Computed values

* Li₃AgBr₄ [Pm3̄m, cubic]: PBEsol ⟨ε∞⟩ 4.298, coefficient of linear expansion at 300 K averaged over the three principal axes 37.46 10⁻⁶/K, S at 298.15 K 335.04 J/(mol K), long-wavelength refractive index n∞ averaged over polarisation directions 2.073, birefringence Δn (ne − no) 0.000
* Ca₆AsP₂I₃ [C2/m, monoclinic]: PBEsol ⟨ε∞⟩ 6.368, coefficient of linear expansion at 300 K averaged over the three principal axes 18.95 10⁻⁶/K, Grüneisen parameter at 300 K 1.487, heat capacity at constant pressure (300 K) 291.6 J/(mol K), S at 298.15 K 448.6 J/(mol K), long-wavelength refractive index n∞ averaged over polarisation directions 2.523
* Cd₃PbF₈ [Pm3̄m, cubic]: PBEsol ⟨ε∞⟩ 3.123, coefficient of linear expansion at 300 K averaged over the three principal axes 20.20 10⁻⁶/K, Grüneisen parameter at 300 K 2.244, heat capacity at constant pressure (300 K) 284.6 J/(mol K), S at 298.15 K 362.9 J/(mol K), long-wavelength refractive index n∞ averaged over polarisation directions 1.767
* Na5Li3Te4 [P-43m]: LDA ⟨ε∞⟩ 4.609, coefficient of linear expansion at 300 K averaged over the three principal axes 25.06 10⁻⁶/K, Grüneisen parameter at 300 K 1.304, heat capacity at constant pressure (300 K) 292.4 J/(mol K), S at 298.15 K 444.7 J/(mol K), long-wavelength refractive index n∞ averaged over polarisation directions 2.147
* Sr₃CaS₄ [Pm3̄m, cubic]: PBEsol ⟨ε∞⟩ 4.957, coefficient of linear expansion at 300 K averaged over the three principal axes 13.91 10⁻⁶/K, Grüneisen parameter at 300 K 1.513, heat capacity at constant pressure (300 K) 191.76 J/(mol K), S at 298.15 K 262.64 J/(mol K), long-wavelength refractive index n∞ averaged over polarisation directions 2.227
* Li₈Se₃S [Pm3̄m, cubic]: PBEsol ⟨ε∞⟩ 4.319, coefficient of linear expansion at 300 K averaged over the three principal axes 23.12 10⁻⁶/K, Grüneisen parameter at 300 K 1.214, heat capacity at constant pressure (300 K) 264.5 J/(mol K), S at 298.15 K 284.4 J/(mol K), long-wavelength refractive index n∞ averaged over polarisation directions 2.078
* Sr4TeSe3 [Pm-3m]: PBEsol ⟨ε∞⟩ 5.644, coefficient of linear expansion at 300 K averaged over the three principal axes 15.34 10⁻⁶/K, Grüneisen parameter at 300 K 1.516, heat capacity at constant pressure (300 K) 198.64 J/(mol K), S at 298.15 K 339.84 J/(mol K), long-wavelength refractive index n∞ averaged over polarisation directions 2.376
* CsK3F4 [Pm-3m]: PBEsol ⟨ε∞⟩ 2.128, coefficient of linear expansion at 300 K averaged over the three principal axes 38.85 10⁻⁶/K, Grüneisen parameter at 300 K 1.884, heat capacity at constant pressure (300 K) 204.32 J/(mol K), S at 298.15 K 317.36 J/(mol K), long-wavelength refractive index n∞ averaged over polarisation directions 1.459
* lithium iodide (LiI) [Fm3̄m, cubic]: LDA ⟨ε∞⟩ 4.492, coefficient of linear expansion at 300 K averaged over the three principal axes 41.62 10⁻⁶/K, Grüneisen parameter at 300 K 2.004, heat capacity at constant pressure (300 K) 51.18 J/(mol K), S at 298.15 K 80.54 J/(mol K), long-wavelength refractive index n∞ averaged over polarisation directions 2.119 [lab value: electronic permittivity = 3.8 (tabulated), linear thermal expansion coefficient = 59.4 10⁻⁶/K (300 K), Grüneisen parameter = 2.19 (NaCl structure, from thermal data), heat capacity = 51 J/(mol K) (298.15 K, evaluated compilation), standard entropy = 86.8 J/(mol K) (298.15 K, evaluated compilation), refractive index = 1.955 (at 589.3 nm)]